First-principles data

## BaCdP2O7 [P-1]
r²SCAN results
formation enthalpy: -2.59 eV per atom

## C30H22N8O2 [P-1]
r2SCAN+rVV10 results
V_zz at the O nucleus: -12.9 ×10²¹ V/m²
electric field gradient asymmetry η at the oxygen nucleus: 0.87
O NQCC (absolute value): 7.99 MHz
highest nuclear quadrupole resonance frequency of oxygen: 2.16 MHz

## SrAu2InGa [I-4m2]
r²SCAN results
resistivity–mean free path product along the worst axis: 18.0 ×10⁻¹⁶ Ω m²

## monoclinic Y2O3 [C2/m], (001) surface, 5.6 Å film
PBEsol results
surface ionization potential: 3.00 eV

## Cd3InNS3 [Pmn21]
r2SCAN+rVV10 results
density: 5.20 g/cc
ΔE vs. competing phases: 100 meV/atom
E_coh: 3.11 eV per atom

## ICl2 [P1]
r2SCAN+rVV10 results
effective electron mass at 17° to the ab-plane normal: 0.50 m₀
effective electron mass along a direction 12° from [010]: 2.7 m₀
effective mass of conduction electrons along a direction inclined 18° to the reciprocal lattice vector a*: 3.6 m₀

## Ba4Mn3PuO12 [C2/m]
HSE06 results
magnitude of the largest Pu magnetic moment within atomic spheres: 3.51 μ_B
magnitude of the largest Mn magnetic moment within atomic spheres: 2.59 μ_B

## ZrSiTe4 [Cmc21]
r2SCAN+rVV10 results
theoretical energy gap: 0.50 eV

## AgCd2GaSe4 [Cm]
HSE06+D3 results
formation enthalpy: -0.56 eV per atom

## anatase (titania), interstitial phosphorus
HSE06 results
transition level (4+/5+) above E_v: 3.56 eV
transition level (4+/5+) below E_c: 0.11 eV

## FeH3C4PO4 [Cc]
r2SCAN+rVV10 results
m_e* along [10−1]: 2.5 m₀
effective mass of electrons at an angle of 14° to [101]: 17 m₀
electron effective mass along the b axis: 45 m₀

## Ti2MoSn [P4/mmm]
r²SCAN results
interband ε_2 at 0.5 eV: 38
interband ε_2 at 0.75 eV: 32
interband ε_2 at 1 eV: 29
interband ε_2 at 1.25 eV: 26
interband ε_2 at 1.5 eV: 27
interband ε_2 at 2 eV: 32

## Sr3SbBO3 [P63/mmc]
HSE06 results
theoretical smallest direct band-gap energy E_g,dir: 3.03 eV

## ordered SrSe0.8Te0.2 [Immm], ε_[001] = +3.6%, uniaxial
r²SCAN results
lowest optical phonon frequency at Γ (imaginary shown as negative): 59.15 cm^-1
average high-frequency dielectric constant: 4.811
isotropically averaged refractive index n(λ → ∞): 2.193

## Cs3TlCl6 [P21/c]
r2SCAN+rVV10 shifted to the HSE06 gap results
direct absorption onset at α = 1 μm⁻¹: 4.09 eV
theoretical absorption edge offset above E_g: 0.18 eV
direct absorption onset at α = 10 μm⁻¹: 4.24 eV
direct absorption coefficient at 589 nm: 0.00 per μm
photovoltaic efficiency limit of a 0.5 μm film from direct optical transitions: 0.0 %

## SrY2IrO6 [P21/c]
r2SCAN shifted to the HSE06 gap results
theoretical absorption edge offset above E_g: 0.01 eV
direct absorption onset at α = 10 μm⁻¹: 2.67 eV
direct absorption coefficient at 589 nm: 5.7 per μm
photovoltaic efficiency limit of a 0.5 μm film from direct optical transitions: 20.1 %

## Li2Cu5Zn5 [P3m1]
r²SCAN results
spectral bandwidth of optical hyperbolicity: 0.00 eV
CIELAB chroma: 26
L*: 91
a* value: 0.00
yellowness (b*): 26
minimum ħω_p over polarizations: 7.38 eV

## AuCrS4 [P2/m]
r2SCAN+SOC results
magnetocrystalline anisotropy constant: 0.12 MJ/m³
magnetocrystalline anisotropy (MCA): 0.090 meV per magnetic atom

## ZrSb [Cmcm], (001) face, outermost layer Sb, subsurface Zr
r²SCAN results
workfunction: 4.72 eV

## cubic dimagnesium silicide
HSE06+D3 results
remark: without LO-TO splitting
highest phonon wavenumber at q = 0 (without LO–TO splitting): 308 cm^-1
expt.: highest zone-centre phonon 266.9 cm⁻¹ (300 K, infrared-active TO mode)

## Cu3SiTe4 [I-42m]
r2SCAN+rVV10 results
elastic constant C11: 81.2 GPa
elastic constant C12: 53.5 GPa
elastic constant C13: 55.4 GPa
elastic constant C33: 82.3 GPa
elastic constant C44: 31.5 GPa
elastic constant C66: 29.1 GPa

## Li2ZnF4 [I4/mmm]
PBEsol results
mean atomic volume: 11.9 A^3/atom

## Li3YBi2S6 [C2/m]
HSE06 results
theoretical energy gap: 2.61 eV

## Ag3BiO3 [I41], carbon substituting for oxygen, crystallographic site 8b, atomic coordinates (0.04, 0.91, 0.66)
r2SCAN with HSE06 band edges results
number of unpaired electrons per defect of charge +2: 0.00
number of unpaired electrons per defect of charge +1: 1
number of unpaired electrons per defect of charge 0: 0.00
number of unpaired electrons per defect of charge -2: 0.00

## SrNiSeO6 [P312]
MACE-MPA-0 (machine-learned potential) results
lowest optical phonon frequency at Γ (imaginary shown as negative): 104.7 cm^-1

## Ca3PbF8 [Pm-3m]
rSCAN results
m_e*: 1.10 m₀

## RbTiO(AsO4) [Pna21]
revPBE+D3 results
formation enthalpy: -2.07 eV per atom

## BaSr2Te3 [P-3m1], conduction electrons
HSE06+SOC results
Seebeck coefficient S at T = 600 K and doping concentration 1e+18 cm⁻³: -571 μV/K
Seebeck coefficient S at T = 600 K and doping concentration 1e+19 cm⁻³: -374 μV/K
Seebeck coefficient S at T = 600 K and doping concentration 1e+20 cm⁻³: -186 μV/K
Seebeck coefficient S at T = 600 K and doping concentration 1e+21 cm⁻³: -53 μV/K

## NaRhO2(0001) (R-3m) deposited on CuInS2(101) (I-42d)
r2SCAN+rVV10 with HSE06 band edges results
hole barrier from NaRhO2 into CuInS2: -0.373 eV
electron barrier from CuInS2 into NaRhO2: 1.69 eV

## CuRh2Se4 [Fd-3m]
r²SCAN results
shear modulus G: 25.1 GPa
E: 69.5 GPa
Poisson ratio (ν): 0.38
density: 7.11 g/cc
bulk modulus of elasticity: 101 GPa
universal elastic anisotropy index: 0.34

## NpOCl4 [I4/m]
r2SCAN+rVV10 results
Cl NQCC (absolute value): 15.7 MHz
highest nuclear quadrupole resonance frequency of chlorine: 7.88 MHz

## HfTa3Cr4 [P4/mmm]
PBEsol+DMFT results
theoretical energy gap: 0.00 eV